Simulation summary

triclinic Ag9BS6 (No. 1), holes by HSE06 + SOC → Seebeck coefficient at 600 K (doping 1e+18 per cm³) 713 μV/K, Seebeck coefficient at 600 K (doping 1e+19 per cm³) 515 μV/K, Seebeck coefficient at 600 K (doping 1e+20 per cm³) 320 μV/K, Seebeck coefficient at 600 K (doping 1e+21 per cm³) 144 μV/K
trigonal Ba3GaSn2O9 (No. 164) by r2SCAN (remark: metallic, and in good metals electrons carry most of the heat) → bulk over shear modulus 1.91, longitudinal sound speed 6.08 km/s, transverse sound speed 3.38 km/s, mean sound speed 3.76 km/s, Debye temperature 468 K, minimum lattice thermal conductivity 1.2 W/(m K)
orthorhombic YB3O6 (No. 72), V_{O} defect, Wyckoff position 16k (0.15, 0.4, 0.15) by r2SCAN with HSE06 band edges → zero phonon line (hole capture at charge -1) 5.99 eV, relaxation energy (hole capture at charge -1) 1.97 eV, mean phonon energy (hole capture at charge -1) 87 meV, classical barrier to nonradiative capture (hole capture at charge -1) 2.04 eV, emission peak if radiative (hole capture at charge -1) 4.01 eV, emission width at 300 K (hole capture at charge -1) 1.01 eV
KAlSe2 (I-42d) by r2SCAN → hole mass (harmonic mean over directions) 0.790 m_e
AgMn2InTe4 (I-42m), -0.75% biaxial strain in the (001) plane by PBEsol+U → magnetic moment 0.0 μB/atom
monoclinic La2YNi4Ga2 (No. 12) by r2SCAN → states at the Fermi level 0.61 per eV per atom
rhombohedral InSbTe3 (No. 160), holes by r2SCAN + SOC (remark: The undoped crystal's own electrons and holes change the coefficient by 10 μV/K or more up to 10¹⁹ per cm³ at 300 K, up to 10²⁰ at 600 K and up to 10²⁰ at 900 K, and the second set's often at heavier doping and lower temperature too. Those values, of which some even have their sign reversed, hang on the overlap, and on giving electrons and holes the same relaxation time. r2SCAN can close a real gap. HSE06 gives these bands a gap of 0.12 eV) → highest power factor over relaxation time (with a coefficient of at least 100 microvolt per K, 600 K) 26 ×10¹⁰ W/(m K² s)
rhombohedral RbZn2BO3Cl2 (No. 155) by r2SCAN+D4 → lowest optical phonon at the zone centre (negative if imaginary) 36.85 cm⁻¹, mean electronic relative permittivity 2.404, long-wavelength refractive index (mean over directions) 1.550, birefringence (extraordinary less ordinary index) -0.005
tetragonal Sm2Ti2O5S2 (No. 139) by rev-vdW-DF2 → formation energy -3.1 eV/atom
cubic perovskite CaSnO3 (Pm-3m) by HISS (remark: without LO-TO splitting) → highest zone-center phonon 781 cm-1
(101)-oriented tetragonal LiCaUF8 surface (No. 82), terminated by F over F and CaF, from the bulk band edges by HSE06 → surface electron affinity 4.8 eV
GdPd2Ge2 (I4/mmm), 155Gd Mössbauer spectrum by r2SCAN → isomer shift against a source in SmPd3 (Gd) 0.61 mm/s, quadrupole coupling (Gd) -0.47 mm/s, field gradient Vzz (Gd) -1.07 ×10²¹ V/m², field gradient's asymmetry (Gd) 0.04
cubic Sr2RuAlSe6 (No. 225) by WC → density of states within about 0.2 eV of the Fermi level 0.877 states/eV per atom, spin polarisation near the Fermi level 6.59 %, largest spin moment on one atom 0.952 μB
AgGeTeO6 (C2/c), at 300 K by r2SCAN → lattice thermal conductivity within one 100 nm grain (a) 7.8 W/(m K), lattice thermal conductivity within one 100 nm grain (b) 7.9 W/(m K), lattice thermal conductivity within one 100 nm grain (c) 2.8 W/(m K)
triclinic C8H7N5O2 (No. 2) by r2SCAN+rVV10 shifted to the HSE06 gap → onset of direct absorption at 1 per μm 3.38 eV, calculated onset above band gap 0.04 eV, onset of direct absorption at 10 per μm 3.59 eV, direct absorption at 589 nm 0.00 per μm, efficiency of an ideal solar cell 0.5 μm thick by direct absorption 1.8 %
tetragonal RaPbF4 (No. 129) by r2SCAN+rVV10 → electron mass (in the ab plane) 0.43 m_e, electron mass (along c) 13 m_e
rhombohedral Na4U3NpN8 (No. 166) by r2SCAN → cohesive energy 5.20 eV/atom, density 7.98 g/cm³, formation energy with spin-orbit coupling -1.274 eV/atom
orthorhombic CsAsSe2 (No. 61) by r2SCAN + SOC → valence spin splitting 0.00 meV, valence spin splitting coefficient α 0.00 eV Å, conduction spin splitting 0.00 meV, conduction spin splitting coefficient α 0.00 eV Å
La2NiGa (P21/m) by r2SCAN → elastic constant (C44) 9.8 GPa, elastic constant (C55) 18.6 GPa, elastic constant (C66) 15.3 GPa, elastic constant (C15) -3.1 GPa, elastic constant (C25) -4.9 GPa, elastic constant (C35) -3.2 GPa
CrVO4-type InPO4 (Cmcm) by LDA → volume 12 Å³/atom [measured: volume 11.75 Å³/atom (diffraction)]
layered perovskite Sr2Nb2O7 (No. 36) by r2SCAN → static dielectric constant 49 [measured: static permittivity 42 (at 100 kHz)]
tetragonal ordered Ba0.25Ca0.75Au (No. 123) by r2SCAN → field gradient Vzz (Ba) -0.51 ×10²¹ V/m², field gradient's asymmetry (Ba) 0.00, quadrupole coupling size (Ba) 2.91 MHz, highest NQR line (Ba) 1.45 MHz
Au3In5Sn, thin film exposing the (010) face, thickness ≈ 14 Å, indexed as {110} in the underlying cubic cell, Ag substituted for the outermost In by PBEsol → density of states within about 0.2 eV of the Fermi level 0.350 states/eV per atom
stannite-type Cu2ZnSnSe4 by r2SCAN with HSE06 band edges → p type limit above valence band 0.06 eV, n type limit below conduction band 0.04 eV